Calculated properties

When interstitial H in Ba2Bi2O5 (space group P21/c) (in the growth that favours it most) is calculated with r2SCAN with HSE06 band edges, the E_form at the VBM (q = +1) is -1.43 eV and the E_form at the VBM (q = -1) is 3.89 eV.

We ran r2SCAN meta-GGA on AlMn₃Ti₂ (space group P4/mmm, #123) and found that its average Bader charge of Ti is 1.04 e, its average Bader charge of Mn is -0.81 e and its average Bader charge of Al is 0.36 e.

When NiTi2O2(PO4)2 (space group P21/c) is calculated with r2SCAN+U, the Pugh's ratio B/G is 1.76, the longitudinal speed of sound is 7.42 km s⁻¹, the shear sound velocity is 4.21 km s⁻¹, the average speed of sound is 4.69 km s⁻¹, the Debye temperature is 618 K and the minimum lattice thermal conductivity is 1.7 W/(m·K).

We ran a hybrid's calculation of manganese's light (HSE06 ΔSCF on r2SCAN+U's structure, scaled to measurement) on MgS5Br4 (space group P1) and found that its photon energy of Mn(II) emission is 2.34 eV.

We ran r2SCAN+SOC on Ru₂FeCr (space group Amm2, #38) and found that its magnetocrystalline anisotropy constant is 1.51 MJ/m³ and its E_MAE is 0.24 meV per magnetic atom.

When Ta₁₀Ge₇ (space group P3̄1m, #162) is calculated with r2SCAN meta-GGA, the bare plasma frequency ωpl is 2.92 eV, the rms electron group velocity at EF is 3.41 ×10⁵ m/s, the product of resistivity and mean free path is 21.1 ×10⁻¹⁶ Ω m², the minimum plasma frequency is 2.90 eV, the maximum plasma frequency is 2.96 eV and the resistivity × MFP along the best axis is 20.5 ×10⁻¹⁶ Ω m².

We ran DFT-LDA on scandium iodide (ScI₃) (space group R3̄, #148) and found that its lowest zone-center optical phonon frequency (negative if imaginary) is 45.66 cm-1.

When Al₄Ga₃Ba₂Si (space group P4̄m2, #115) is calculated with r2SCAN meta-GGA, the bulk resistivity times mean free path along the axis where the product is largest is 104 ×10⁻¹⁶ Ω m².